DFT results

NiRh$_{2}$ (space group No. 71) was studied in r²SCAN, where its density ρ equals 11.40 g/cm³, its energy above the lowest-energy combination of other phases equals 42 meV per atom, its E$_{coh}$ per atom equals 5.14 eV atom⁻¹ and its D(E$_{F}$) equals 1.39 per eV per atom.
Within GGA-PBE, Ca2MgCd (space group Fm-3m) is found to have a net spin moment of 0.00 μB per atom.
rocksalt TaC (-0.5% biaxial strain in the (001) plane) was studied in GGA-PBEsol, where its lowest optical phonon frequency at Γ (imaginary shown as negative) equals 558.6 cm^-1, its ρ$_{ab}$ (phonon-limited, 300 K) equals 13.91 μΩ·cm, its phonon-limited electrical resistivity ρ$_{c}$ at 300 K equals 15.18 μΩ·cm, its λ$_{e}$-ph equals 0.741 and its electronic mean free path ℓ at 300 K equals 4.955 nm. Experimentally, unstrained TaC (NaCl type, Fm-3m) has a resistivity of 30 μΩ cm. Experimentally, unstrained TaC (rock salt, Fm-3m) has an electron–phonon coupling constant of 0.65 (powder, by McMillan's formula, specific heat and Tc with McMillan formula).
zincblende GaAs (space group No. 216) (+2.4% uniaxial strain along [110]) was studied in vdW-DF-cx, where its lowest optical phonon frequency at Γ (imaginary shown as negative) equals 253.1 cm^-1.
LuRuCdH$_{6}$ (space group No. 216) was studied in GGA-PBEsol, where its electron-phonon-coupling-weighted log-average phonon energy equals 23.8 meV, its λ$_{L}$ (clean limit) equals 120 nm, its ξ$_{0}$ (clean limit) equals 1 nm, its superconducting gap variation over the Fermi surface equals 25 % and its product λ⟨ω²⟩ of EPC constant and mean square phonon frequency equals 15704 meV².
Ca$_{2}$TiSnO$_{6}$ (space group No. 146) was studied in DD-r²SCANH with spin-orbit coupling, where its calculated band gap equals 5.80 eV.
TiAs2O7 (space group C2/c) was studied in r²SCAN, where its E$_{f}$ equals -1.89 eV atom⁻¹.
Within MS2, HfRh$_{2}$In (space group No. 225) is found to have a N(E) within ~0.2 eV of E$_{F}$ of 0.838 states/eV per atom and an average v$_{F}$ of 3.311 10⁵ m/s.